Simulation summary

- rhombohedral ordered Sn₀.₆Si₀.₃Ge₀.₁ in R3m, No. 160, P = 3 GPa: r2SCAN+SOC average volume per atom 28 Å^3/atom
- tetragonal InMo₃ in P4/mmm, No. 123: PBEsol average volume per atom 17 Å^3/atom
- rhombohedral ordered CdS₀.₄Se₀.₆ in R3m, No. 160: rev-vdW-DF2 average volume per atom 28 Å^3/atom
- tetragonal TiO₂ in I4₁/amd, No. 141: PBEsol average volume per atom 24 Å^3/atom; vs experiment: TiO2 (P42/mnm): volume 10.40 Å³/atom (diffraction)
- cubic CuIrSc₂ in Fm3̄m, No. 225: LDA average volume per atom 16 Å^3/atom
- hexagonal SnZnNb₄C₂ in P6̄m2, No. 187: PBEsol average volume per atom 15 Å^3/atom
- hexagonal CuY₆Sb₂ in P6̄2m, No. 189: r2SCAN+rVV10 average volume per atom 27 Å^3/atom
- rhombohedral MgAgF₃ in R3̄, No. 148: r2SCAN average volume per atom 13 Å^3/atom
- C3Si2 in Imm2: PBEsol average volume per atom 9 Å^3/atom
- rhombohedral ThOHBr in R3̄m, No. 166: r2SCAN+D3(BJ) average volume per atom 18 Å^3/atom
- hcp Ar in P6₃/mmc, No. 194, P = 8 GPa: PBEsol+D3(BJ) average volume per atom 22 Å^3/atom
- rhombohedral AlGaZn₃Se₆ in R3m, No. 160: HSE06 average volume per atom 23 Å^3/atom
- rhombohedral Mg₃Au₂ in R3̄m, No. 166: PBEsol average volume per atom 19 Å^3/atom
- hexagonal W₃N in P6₃22, No. 182: TM average volume per atom 13 Å^3/atom
- tetragonal MnAgKI₄ in I4̄, No. 82: r2SCAN+U+rVV10 average volume per atom 39 Å^3/atom
- AgCuTl2Se4 in I-42m: r2SCAN average volume per atom 27 Å^3/atom
- scheelite-type W₂LaNaO₈ in I4̄, No. 82: r2SCAN average volume per atom 14 Å^3/atom
- orthorhombic Al₂InP₂Sb in Imm2, No. 44: HSE06 average volume per atom 25 Å^3/atom
- monoclinic Al₂Cs₂P₂S in C2/m, No. 12: PET-OMat-S (machine-learned potential) average volume per atom 29 Å^3/atom
- orthorhombic Bi₄Ba₅ in Cmce, No. 64: r2SCAN average volume per atom 44 Å^3/atom
- rhombohedral ordered GeTe₀.₅Se₀.₅ in R3m, No. 160: r2SCAN+rVV10 average volume per atom 27 Å^3/atom
- monoclinic Zn₂Ca₂SeS₃ in C2, No. 5: BEEF-vdW average volume per atom 24 Å^3/atom
- triclinic C₂₄H₂₂CoN₈O₄S₂ in P1̄, No. 2: r2SCAN+rVV10 average volume per atom 10 Å^3/atom
- monoclinic BaCu₂Te₂O₆Cl₂ in P2₁, No. 4: r2SCAN+U average volume per atom 18 Å^3/atom